First-principles data

## CdSb2Te4 (space group R-3m, #166)
HSE06 with spin-orbit coupling results
calculated band gap: 0.4 eV

## K2GeF6 (space group P-3m1, #164)
r2SCAN+rVV10 results
volume: 14 Å³ per atom
experiment: volume = 14.13 Å³/atom (diffraction)

## W5Mn2B13 (space group P-6m2, #187)
r2SCAN results
density: 10.46 g/cm³
energy above competing phases: 105 meV/atom
cohesive energy: 6.61 eV/atom
states at Fermi level: 0.23 per eV per atom

## HfZrNb2N4 (space group P-6m2)
PET-MAD-S 1.6 (machine-learned potential) results
shear modulus (Hill average): 178.2 GPa
Young's modulus (Hill average): 428.4 GPa
elastic constant C11: 484.2 GPa
elastic constant C12: 139.5 GPa
elastic constant C13: 89.22 GPa
elastic constant C33: 550.5 GPa

## Nb2CP MAX phase
r2SCAN results
calculated band gap: 0.0 eV

## Ba4Ti3Si3O16 (space group Cm, #8)
r2SCAN results
volume: 15 Å³ per atom

## 2H-AlP
GW (G0W0 from PBE) results
calculated band gap: 2.7 eV
experiment: AlP (zincblende, F-43m): band gap = 2.45 eV (298 K, indirect)

## stishovite (SiO2) (space group P42/mnm, #136)
PBEsol results
lowest optical phonon at the zone centre (negative if imaginary): 216.7 cm⁻¹
mean lattice thermal conductivity at 300 K: 83.50 W/(m K)
lattice thermal conductivity across the c axis at 300 K: 65.29 W/(m K)
lattice thermal conductivity along the c axis at 300 K: 119.9 W/(m K)
mean lattice thermal conductivity at 300 K with a single isotope of each element: 85.40 W/(m K)
experiment: thermal conductivity = 80 W/(m K) (single crystal, 295 K, time-domain thermoreflectance)

## W2RuB2 (space group Cmmm, #65)
r2SCAN results
density: 14.66 g/cm³
cohesive energy: 7.17 eV/atom
states at Fermi level: 0.46 per eV per atom

## LiSrSb (space group P63/mmc, #194)
LAK results
density: 4.12 g/cm³

## LiBF4 (space group Cmcm, #63)
HSE06 results
calculated least direct gap: 11.30 eV

## Rh2BeH2 (space group I4/mmm, #139)
r2SCAN results
density: 8.72 g/cm³
energy above competing phases: 46 meV/atom
cohesive energy: 4.08 eV/atom
states at Fermi level: 0.35 per eV per atom

## PdAsSe (space group P213, #198)
PBEsol results
density: 7.693 g/cm³
mean distance to the nearest neighbour: 2.473 Å
lattice constant a: 6.080 Å
mean distance from the Pd site to its 6 nearest neighbours: 2.538 Å
experiment: a = 6.092 Å; PdAsSe (kalungaite, Pa-3): density = 7.59 g/cm³ (calculated from X-ray cell, natural mineral)

## tetragonal NbO(PO4), temperature: 600
Boltzmann equation in PET-MAD, on a structure that the potential relaxed and DFT didn't results
mean lattice thermal conductivity at 600 K by the Boltzmann equation in a learned potential: 3.87 W/(m K)
lattice thermal conductivity in its best direction at 600 K by the Boltzmann equation in a learned potential: 4.01 W/(m K)
lattice thermal conductivity in its worst direction at 600 K by the Boltzmann equation in a learned potential: 3.57 W/(m K)
ratio of the best direction's lattice thermal conductivity to the worst's at 600 K by the Boltzmann equation in a learned potential: 1.12
mean lattice thermal conductivity with one isotope of each element at 600 K by the Boltzmann equation in a learned potential: 3.87 W/(m K)
mean width of the phonons, as a share of their frequency, at 600 K by the Boltzmann equation in a learned potential: 3.8 %

## rock-salt LaS (space group Fm-3m, #225), under 1.5 GPa pressure
r2SCAN results
electron-phonon coupling constant λ: 0.405
electrons' mean free path at 300 K: 6.959 nm

## LaSc3P4 (space group Pm-3m, #221)
PET-OMAD-S (machine-learned potential) results
shear modulus (Hill average): 40.93 GPa
Young's modulus (Hill average): 103.2 GPa
highest zone-centre vibration of the computed cell: 343.2 cm⁻¹
energy of mixing from LaP and ScP in the Fm-3m structure: 149.8 meV/atom
Poisson's ratio (Hill average): 0.261
longitudinal speed of sound in a polycrystal: 5.626 km/s

## CrCl (space group P4/nmm)
r2SCAN+U results
density: 3.37 g/cm³
energy above competing phases: 464 meV/atom

## VTcCl6 (space group P-1), transition: Néel
r2SCAN linear response results
Curie-Weiss temperature by linear response: -365 K
magnon bandwidth by linear response: 54 meV
magnon speed by linear response: 20.5 km/s

## ScMgNi4 (space group F-43m, #216), element: H
r2SCAN results
calculated band gap once filled with H: 0.00 eV

## L1₁-ordered PtCu
MACE-MPA-0 (machine-learned potential) results
lowest optical phonon at the zone centre (negative if imaginary): 100.8 cm⁻¹

## BaTc2As2 (space group I4/mmm, #139)
r2SCAN results
density: 7.30 g/cm³
energy above competing phases: 81 meV/atom
cohesive energy: 4.69 eV/atom
states at Fermi level: 0.51 per eV per atom

## ZrGe (space group Cmcm), element: Ge
r2SCAN, harmonic results
lowest optical phonon at Γ (negative if imaginary) by r2SCAN: 100 cm⁻¹
highest phonon at Γ without the LO shift by r2SCAN: 251 cm⁻¹
lowest phonon among the waves that double the cell (negative if imaginary) by r2SCAN: 73 cm⁻¹
most imaginary phonon (negative, or 0 if there is none) by r2SCAN: 0 cm⁻¹
top of the phonon spectrum by r2SCAN: 256 cm⁻¹
mean phonon frequency by r2SCAN: 176 cm⁻¹

## Sc2Sb (space group P4/nmm)
PBE results
volume: 23 Å³ per atom
experiment: volume = 23.09 Å³/atom (293 K, diffraction)

## GeTe (space group I4mm, #107)
r2SCAN results
calculated Kane energy of the transition across the least direct gap: 6.60 eV
calculated height of the onset of absorption above the band gap: 0.19 eV